Calculated properties

rhombohedral Na₃PbSb₃Te₇ (R3)
functional: r2SCAN+rVV10
calculated band-gap energy: 0.97 eV

orthorhombic ordered K₁.₅Na₀.₅CuAs (Pmm2)
functional: HSE06
calculated smallest direct band-gap energy Eg,dir: 1.19 eV

vacancy-ordered double perovskite cesium hexachlorotungstate(IV) (Fm3̄m)
functional: a test of r2SCAN+U+rVV10's magnetic order (no splitting calculated)
mean AM spin splitting at the HSE06 level: 0.000 eV

K2CuVSe4 (Fddd)
functional: r2SCAN+rVV10
calculated band-gap energy: 1.16 eV

cubic Sc₂TcAl (Fm3̄m)
functional: r2SCAN
r2SCAN resistivity of a square wire of width 8 nm at 300 K: 27.8 μΩ cm

2H-silicon carbide, +1% (101̄0) biaxial strain
functional: Tersoff (force field)
mean atomic volume: 10.3 Å³ per atom
experiment: unstrained SiC (P63mc): volume 10.34 Å³/atom (diffraction)

orthorhombic Na₄Mg₄Bi₃Sb (Pmc2₁)
functional: r2SCAN+rVV10
mean atomic volume: 27.1 Å³ per atom

cubic potassium iodide (Fm3̄m)
functional: LDA
Hill-averaged Poisson ratio: 0.302
isotropic aggregate VP: 2.727 km/s
transverse sound velocity vt of the polycrystalline aggregate: 1.452 km/s
ΘD (elastic): 141.4 K
experiment: Poisson's ratio 0.289 (rock salt, single crystal, 295 K, Hill average of single-crystal constants, ultrasonic pulse), longitudinal speed of sound 2.623 km/s, transverse speed of sound 1.371 km/s (NaCl structure, polycrystal, derived from elastic constants and density, VRH average), Debye temperature 132 K (rocksalt, calorimetric, low-temperature limit)